Within r²SCAN, orthorhombic AuCrSnS₃ (gold chromium tin sulfide) (Cmcm, orthorhombic) is found to have a per-atom electron population of the occupied Au(5d) states of 9.5, a normalized first moment of the occupied Au 5d projected density of states about the VBM of -4.12 eV, a per-atom electron population of the occupied Cr(3d) states of 4.7, a normalized first moment of the occupied Cr 3d projected density of states about the VBM of -2.66 eV, a per-atom electron population of the occupied Sn(5s) states of 1.7 and a normalized first moment of the occupied Sn 5s projected density of states about the VBM of -6.16 eV.
Within r²SCAN, the lanthanum palladium silicide La<sub>3</sub>PdSi<sub>3</sub> (Imm2) is found to have a magnetization of 0.044 T and a spin polarization at E<sub>F</sub> of 20 %.
Experimentally, ScBiO3 (C2) has a volume of 13.73 Å³/atom (diffraction). Within PET-OMat-S (machine-learned potential), ScBiO3 (Cc) is found to have an average volume per atom of 14.1 Å^3/atom.
Within r²SCAN+rVV10, the potassium calcium bromide KCaBr<sub>3</sub> (Pnma) (at 300 K) is found to have a grain-interior phonon thermal conductivity parallel to a at 100 nm grain size of 0.64 W/(m·K), a κ<sub>L</sub> ∥ b (within one 100 nm grain) of 0.67 W/(m·K) and an intragrain lattice thermal conductivity along c for a grain size of 100 nm of 0.51 W/(m·K).
Within r²SCAN, Ta3CuAl2C (Fd-3m) is found to have a zz component of the Ta electric-field-gradient tensor in its principal axis system of -33.6 ×10²¹ V/m², a η of the EFG at Ta of 0.01, a Ta quadrupolar coupling constant C<sub>Q</sub> (absolute value) of 2575 MHz, a frequency of the uppermost Ta NQR line of 552 MHz, a zz component of the Cu electric-field-gradient tensor in its principal axis system of 1.93 ×10²¹ V/m² and a η of the EFG at Cu of 0.00.
Within r²SCAN+U, the cesium copper nickel fluoride Cs<sub>2</sub>CuNi<sub>3</sub>F<sub>12</sub> (R-3m) is found to have a Drude plasma energy ħΩ_p of 0.34 eV, a root mean square (RMS) electron velocity on the Fermi surface of 1.99 ×10⁵ m/s, an electrical resistivity times electron MFP of 857 ×10⁻¹⁶ Ω m², a plasma frequency along the direction where it is lowest of 0.05 eV, a maximum plasma energy ħω_p of 0.42 eV and a product of bulk resistivity and mean free path (ρ<sub>0λ</sub>) along the optimal axis of 576 ×10⁻¹⁶ Ω m².
Ca2Co2O5 (Pbcm) was studied in r²SCAN+U, where its per-atom electron population of the occupied Co(3d) states equals 7.0, its barycentre of the filled part of the Co 3d band referenced to the Fermi energy equals -3.85 eV, its per-atom electron population of the occupied O(2p) states equals 5.2 and its barycentre of the filled part of the O 2p band referenced to the Fermi energy equals -2.72 eV.
Within r²SCAN, CaSn2 (Cmmm) is found to have a ρλ along the worst axis of 21.3 ×10⁻¹⁶ Ω m².
Negative charge carriers (e⁻) in calcium phosphide CaP<sub>3</sub> (P-1) was studied in r²SCAN+SOC (remark: The undoped crystal's own electrons and holes change the coefficient by 10 μV/K or more up to 10¹⁹ per cm³ at 300 K, up to 10¹⁹ at 600 K and up to 10²⁰ at 900 K, and the second set's often at heavier doping and lower temperature too. Those values hang on the gap, and on giving electrons and holes the same relaxation time. r2SCAN usually makes a gap too narrow. HSE06 gives these bands a gap of 0.33 eV), where its 900 K Seebeck coefficient when doped to 1e+18 carriers per cubic centimeter equals -9 μV/K, its 900 K Seebeck coefficient when doped to 1e+19 carriers per cubic centimeter equals -34 μV/K and its 900 K Seebeck coefficient when doped to 1e+20 carriers per cubic centimeter equals -103 μV/K.
InGa<sub>2</sub> intermetallic (Imma) was studied in r²SCAN, where its per-atom electron population of the occupied In(5s) states equals 1.3, its barycentre of the filled part of the In 5s band referenced to the Fermi energy equals -4.13 eV, its per-atom electron population of the occupied In(5p) states equals 1.4, its barycentre of the filled part of the In 5p band referenced to the Fermi energy equals -4.06 eV, its per-atom electron population of the occupied Ga(4s) states equals 1.1 and its barycentre of the filled part of the Ga 4s band referenced to the Fermi energy equals -5.87 eV.
CuAu<sub>3</sub>Al<sub>2</sub> intermetallic (C2/m) was studied in r²SCAN, where its formation energy per atom equals -0.27 eV/atom.
Within r²SCAN, Ba<sub>2</sub>CaMg<sub>2</sub>O<sub>16</sub>Si<sub>4</sub>Sr<sub>3</sub> (Pm) (remark: has imaginary modes) is found to have an optical dielectric constant of 3.15, an optical index n of 1.78, a birefringence magnitude of 0.041, an electronic zero-frequency reflectivity R(0) of 0.078, an electronic dipole polarizability of 36.1 Å³ per formula unit and an ω<sub>LO</sub>,max of 1081 1/cm.
the potassium phosphide K<sub>2</sub>P<sub>3</sub> (Fmmm) was studied in r²SCAN+rVV10 and r²SCAN, where its mean longitudinal optical phonon energy equals 22 meV.
Within HSE06 with r²SCAN's spin-orbit shift, the WSe<sub>2</sub>/SnSe<sub>2</sub> vdW heterojunction is found to have a calculated E<sub>g</sub>(SnSe<sub>2</sub>) of 1.45 eV and a calculated E<sub>g</sub>(WSe<sub>2</sub>) of 1.72 eV.
The (110) surface of NaGaCr2O8 (C2/m) (ending in half a plane of O over Cr, half a plane of O and 2 O) was studied in r²SCAN, where its surface energy γ equals 0.58 J/m2.
Within rSCAN, CaMgPb2P4 (I-4) (1 + 1 superlattice) is found to have an average volume per atom of 28.6 Å^3/atom.
a La<sub>2</sub>SiO<sub>5</sub>(010)/InSb(110) heterostructure was studied in r²SCAN+rVV10 with HSE06 band edges, where its E<sub>v</sub>(La<sub>2</sub>SiO<sub>5</sub>) - E<sub>v</sub>(InSb) equals -3.63 eV and its E<sub>c</sub>(La<sub>2</sub>SiO<sub>5</sub>) - E<sub>c</sub>(InSb) equals 2.52 eV.
Holes in Mg2Ge3O8 (C2/m) was studied in HSE06+SOC, where its 600 K Seebeck coefficient when doped to 1e+18 carriers per cubic centimeter equals 853 μV/K, its 600 K Seebeck coefficient when doped to 1e+19 carriers per cubic centimeter equals 655 μV/K, its 600 K Seebeck coefficient when doped to 1e+20 carriers per cubic centimeter equals 457 μV/K and its 600 K Seebeck coefficient when doped to 1e+21 carriers per cubic centimeter equals 260 μV/K.
the hafnium titanium niobium nitride Hf<sub>2</sub>Ti<sub>2</sub>NbN<sub>5</sub> (R-3m) (+2.4% biaxial strain in the (0001) plane, other dimensions held) was studied in r²SCAN, where its electronic DOS in a window of about ±0.2 eV centered on the Fermi energy equals 0.370 states/eV per atom, its strain energy equals 23.19 meV atom⁻¹ and its mean in-plane stress σ<sub>∥</sub> (positive = tensile) equals 13.79 GPa.
Within r²SCAN, double perovskite Ca<sub>3</sub>O<sub>6</sub>Te is found to have a m<sub>e</sub>* along b of 0.57 m0, an electron effective mass along the a axis of 0.62 m0 and an effective electron mass along c* of 0.67 m0.
Pd<sub>4</sub>Au<sub>5</sub>Zn intermetallic (P4/mmm) was studied in r²SCAN, where its ρλ along the worst axis equals 15.1 ×10⁻¹⁶ Ω m².
A Cd monovacancy (V<sub>Cd</sub>) in cesium cadmium tin selenide Cs<sub>2</sub>CdSn<sub>3</sub>Se<sub>8</sub> (P2<sub>1</sub>2<sub>1</sub>2<sub>1</sub>) was studied in r²SCAN+rVV10 with HSE06 band edges (remark: further charges may be stable), where its ZPL (h⁺ capture at q = -2) equals 1.49 eV, its lattice relaxation energy for hole capture by the -2 charge state equals 0.50 eV, its ⟨ħω⟩ (h⁺ capture, initial q = -2) equals 10 meV, its HR factor S, lower limit (h⁺ capture, charge state -2) equals 48.0, its classical activation energy for non-radiative capture of a hole by the defect with charge -2 equals 0.50 eV and its emission peak energy for radiative hole capture in charge state -2 equals 1.00 eV.
LaYPd4Sn2 (P-6m2) was studied in r²SCAN, where its bulk elastic modulus equals 103 GPa.
Within r²SCAN, Hf<sub>5</sub>GaSn<sub>3</sub> intermetallic (P6<sub>3</sub>/mcm) is found to have an average volume per atom of 20.6 Å^3/atom.
Within r²SCAN, the hafnium ruthenium nitride Hf<sub>3</sub>RuN (Cmcm) is found to have a CIE 1976 lightness of 75, a colour parameter a* of 0.00, a CIELAB b* of 2 and a C*<sub>ab</sub> of 2.
Within r²SCAN+rVV10, the tantalum selenide TaSe<sub>2</sub> (C2/m) is found to have a d<sub>interlayer</sub> (bulk) of 6.27 Å and a shortest interlayer contact of 3.51 Å.
Interstitial Cu (Cu<sub>i</sub>) in gold oxide Au<sub>2</sub>O<sub>3</sub> (Fdd2) was studied in r²SCAN with HSE06 band edges, where its zero-phonon line energy E<sub>ZPL</sub> for capture of an electron by the defect with charge +2 equals 1.90 eV, its structural relaxation energy after a defect of charge +2 captures an electron equals 0.06 eV, its photoluminescence peak energy for radiative recombination of a conduction-band electron with the defect in charge state +2 equals 1.84 eV and its full width at half maximum of the emission band at room temperature for electron capture at charge +2 equals 0.13 eV.
Ag<sub>31</sub>Cu<sub>16</sub>O<sub>64</sub>P<sub>15</sub>Pb<sub>2</sub> (P1) was studied in r²SCAN, where its magnetic moment per atom equals 0.00 μB/atom.
SnS(100) deposited on SrIn<sub>2</sub>P<sub>2</sub>(0001), lattice match 2 was studied in r²SCAN+rVV10, where its ideal work of separation (W<sub>sep</sub>) equals 0.755 J/m2, its shortest film–substrate distance equals 2.54 Å and its dipole potential step across the interface equals -0.575 eV.
Within MACE-MPA-0 (machine-learned potential), Pd<sub>4</sub>Co<sub>5</sub>Ni intermetallic (P-6m2) is found to have a lowest zone-center optical phonon frequency (negative if imaginary) of 33.43 1/cm.
Within r²SCAN, the (001) α-ThSi2-type CaSi<sub>2</sub> surface (outermost layer a half layer of Ca, subsurface Si) is found to have a surface energy γ of 1.06 J/m2.
Cu<sub>2</sub>S<sub>3</sub>SeSiZn (Cm) was studied in r²SCAN, where its minimum Si–S interatomic distance equals 2.15 Å, its minimum Cu–S interatomic distance equals 2.28 Å, its minimum Si–Se interatomic distance equals 2.29 Å and its minimum Zn–S interatomic distance equals 2.35 Å.